First-principles data

We ran r²SCAN+rVV10 on Sb16Se3 in R-3m and found that its energy above hull (E_hull) is 13 meV atom⁻¹, its cohesive energy is 2.84 eV atom⁻¹, its density of states at the Fermi level is 0.10 per eV per atom, its band value of the electronic specific heat coefficient is 4.6 mJ/(mol K²), its density is 6.42 g/cm³ and its formation energy E_f calculated with spin–orbit coupling (SOC) is -0.061 eV atom⁻¹. We ran r²SCAN on FeCo5 in C2/m and found that its energy above hull (E_hull) is 3 meV atom⁻¹, its cohesive energy is 4.79 eV atom⁻¹, its density of states at the Fermi level is 0.75 per eV per atom, its band value of the electronic specific heat coefficient is 10.62 mJ/(mol K²) and its density is 8.72 g/cm³. We ran r²SCAN on tetragonal ordered Au3In0.5Ga0.5 in P4/mmm, No. 123 and found that its energy above hull (E_hull) is 66 meV atom⁻¹, its cohesive energy is 3.29 eV atom⁻¹, its density of states at the Fermi level is 0.31 per eV per atom, its band value of the electronic specific heat coefficient is 2.96 mJ/(mol K²), its density is 15.95 g/cm³ and its formation energy E_f calculated with spin–orbit coupling (SOC) is -0.063 eV atom⁻¹. When cubic TiRhPdZn in F-43m, No. 216 is calculated with r²SCAN, the energy above hull (E_hull) is 55 meV atom⁻¹, the cohesive energy is 4.61 eV atom⁻¹, the density of states at the Fermi level is 0.78 per eV per atom, the band value of the electronic specific heat coefficient is 7.32 mJ/(mol K²) and the density is 9.39 g/cm³. When tetragonal CeIrGaH in P4/nmm, No. 129 is calculated with r²SCAN, the energy above hull (E_hull) is 33 meV atom⁻¹, the cohesive energy is 4.82 eV atom⁻¹, the density of states at the Fermi level is 0.65 per eV per atom, the band value of the electronic specific heat coefficient is 6.16 mJ/(mol K²), the density is 10.28 g/cm³ and the formation energy E_f calculated with spin–orbit coupling (SOC) is -0.744 eV atom⁻¹. We ran r²SCAN+rVV10 on monoclinic Na3PaPu2Te6 in C2/m, No. 12 and found that its energy above hull (E_hull) is 0.0 meV atom⁻¹, its cohesive energy is 4.01 eV atom⁻¹, its density of states at the Fermi level is 0.74 per eV per atom, its band value of the electronic specific heat coefficient is 21.0 mJ/(mol K²), its density is 6.61 g/cm³ and its formation energy E_f calculated with spin–orbit coupling (SOC) is -1.269 eV atom⁻¹. We ran r²SCAN on Mg2Ag2Au5 in P-1 and found that its energy above hull (E_hull) is 44 meV atom⁻¹, its cohesive energy is 3.22 eV atom⁻¹, its density of states at the Fermi level is 0.26 per eV per atom, its band value of the electronic specific heat coefficient is 5.58 mJ/(mol K²), its density is 13.25 g/cm³ and its formation energy E_f calculated with spin–orbit coupling (SOC) is -0.303 eV atom⁻¹. When tetragonal La3Ta2N6 in I4/mmm, No. 139 is calculated with r²SCAN, the energy above hull (E_hull) is 0.0 meV atom⁻¹, the cohesive energy is 6.77 eV atom⁻¹, the density of states at the Fermi level is 0.16 per eV per atom, the band value of the electronic specific heat coefficient is 4.2 mJ/(mol K²), the density is 8.57 g/cm³ and the formation energy E_f calculated with spin–orbit coupling (SOC) is -1.642 eV atom⁻¹. We ran r²SCAN on tetragonal YMg2Pd3 in P4/mmm, No. 123 and found that its energy above hull (E_hull) is 43 meV atom⁻¹, its cohesive energy is 4.05 eV atom⁻¹, its density of states at the Fermi level is 0.42 per eV per atom, its band value of the electronic specific heat coefficient is 6.00 mJ/(mol K²) and its density is 7.14 g/cm³. When tetragonal Sc2Co5GaSi2 in P4/mbm, No. 127 is calculated with r²SCAN, the energy above hull (E_hull) is 99 meV atom⁻¹, the cohesive energy is 4.81 eV atom⁻¹, the density of states at the Fermi level is 0.43 per eV per atom, the band value of the electronic specific heat coefficient is 10.1 mJ/(mol K²) and the density is 6.45 g/cm³. When orthorhombic La3InSe2 in Immm, No. 71 is calculated with r²SCAN+rVV10, the energy above hull (E_hull) is 51 meV atom⁻¹, the cohesive energy is 5.14 eV atom⁻¹, the density of states at the Fermi level is 0.29 per eV per atom, the band value of the electronic specific heat coefficient is 4.20 mJ/(mol K²) and the density is 6.26 g/cm³. When orthorhombic Ca2Mg3Cu2 in Cmmm, No. 65 is calculated with r²SCAN, the energy above hull (E_hull) is 69 meV atom⁻¹, the cohesive energy is 2.50 eV atom⁻¹, the density of states at the Fermi level is 0.49 per eV per atom, the band value of the electronic specific heat coefficient is 7.98 mJ/(mol K²) and the density is 2.84 g/cm³. We ran r²SCAN on monoclinic Sr2InGa2 in C2/m, No. 12 and found that its energy above hull (E_hull) is 54 meV atom⁻¹, its cohesive energy is 2.87 eV atom⁻¹, its density of states at the Fermi level is 0.45 per eV per atom, its band value of the electronic specific heat coefficient is 5.30 mJ/(mol K²) and its density is 5.04 g/cm³. When tetragonal YAu2 in I4/mmm, No. 139 is calculated with r²SCAN, the energy above hull (E_hull) is 0.0 meV atom⁻¹, the cohesive energy is 4.57 eV atom⁻¹, the density of states at the Fermi level is 0.35 per eV per atom, the band value of the electronic specific heat coefficient is 2.43 mJ/(mol K²), the density is 12.81 g/cm³ and the formation energy E_f calculated with spin–orbit coupling (SOC) is -0.927 eV atom⁻¹. In experiments on YAu2 (I4/mmm), the formation enthalpy is -253.8 kJ/mol, or -0.8768 eV/atom (high-temperature direct synthesis calorimetry). When rhombohedral Cu6Zn in R-3, No. 148 is calculated with r²SCAN, the energy above hull (E_hull) is 42 meV atom⁻¹, the cohesive energy is 3.55 eV atom⁻¹, the density of states at the Fermi level is 0.29 per eV per atom, the band value of the electronic specific heat coefficient is 4.83 mJ/(mol K²) and the density is 9.02 g/cm³. We ran r²SCAN+U+rVV10 on rhombohedral NaMn3I8 in R-3m, No. 166 and found that its energy above hull (E_hull) is 54 meV atom⁻¹, its density of states at the Fermi level is 0.70 per eV per atom, its band value of the electronic specific heat coefficient is 19.8 mJ/(mol K²), its density is 4.90 g/cm³ and its formation energy E_f calculated with spin–orbit coupling (SOC) is -0.819 eV atom⁻¹. We ran r²SCAN on hexagonal Sc3Pd3Ge2Si in P-62m, No. 189 and found that its energy above hull (E_hull) is 0.0 meV atom⁻¹, its cohesive energy is 5.09 eV atom⁻¹, its density of states at the Fermi level is 0.57 per eV per atom, its band value of the electronic specific heat coefficient is 12.15 mJ/(mol K²) and its density is 6.90 g/cm³. When Ba8SrMg2 in C2/m is calculated with r²SCAN, the energy above hull (E_hull) is 48 meV atom⁻¹, the cohesive energy is 1.95 eV atom⁻¹, the density of states at the Fermi level is 1.03 per eV per atom, the band value of the electronic specific heat coefficient is 26.6 mJ/(mol K²) and the density is 3.33 g/cm³. When hexagonal Er5Si3C in P63/mcm, No. 193 is calculated with r²SCAN, the energy above hull (E_hull) is 37 meV atom⁻¹, the density of states at the Fermi level is 0.68 per eV per atom, the band value of the electronic specific heat coefficient is 14.49 mJ/(mol K²) and the density is 8.11 g/cm³. When orthorhombic VIr2Pd in Amm2, No. 38 is calculated with r²SCAN, the energy above hull (E_hull) is 82 meV atom⁻¹, the cohesive energy is 6.14 eV atom⁻¹, the density of states at the Fermi level is 0.67 per eV per atom, the band value of the electronic specific heat coefficient is 6.32 mJ/(mol K²), the density is 16.15 g/cm³ and the formation energy E_f calculated with spin–orbit coupling (SOC) is -0.381 eV atom⁻¹. We ran r²SCAN on tetragonal Cu3FeS4 in I-42m, No. 121 and found that its energy above hull (E_hull) is 5 meV atom⁻¹, its cohesive energy is 3.93 eV atom⁻¹, its density of states at the Fermi level is 0.47 per eV per atom, its band value of the electronic specific heat coefficient is 8.80 mJ/(mol K²) and its density is 4.41 g/cm³. Experimentally, Cu3FeS4 (idaite) has a density of 4.2 g/cm³ (specific gravity). When monoclinic Ca2Mn2P2N in C2/m, No. 12 is calculated with r²SCAN, the energy above hull (E_hull) is 3 meV atom⁻¹, the cohesive energy is 4.24 eV atom⁻¹, the density of states at the Fermi level is 0.19 per eV per atom, the band value of the electronic specific heat coefficient is 3.08 mJ/(mol K²) and the density is 3.70 g/cm³. We ran r²SCAN on tetragonal Ce10S19 in P42/n, No. 86 and found that its energy above hull (E_hull) is 9 meV atom⁻¹, its cohesive energy is 5.43 eV atom⁻¹, its density of states at the Fermi level is 0.05 per eV per atom, its band value of the electronic specific heat coefficient is 3.2 mJ/(mol K²) and its density is 5.03 g/cm³. When Ti2Ga2Al in Cmc21 is calculated with r²SCAN, the energy above hull (E_hull) is 41 meV atom⁻¹, the cohesive energy is 4.19 eV atom⁻¹, the density of states at the Fermi level is 0.55 per eV per atom, the band value of the electronic specific heat coefficient is 6.45 mJ/(mol K²) and the density is 5.51 g/cm³.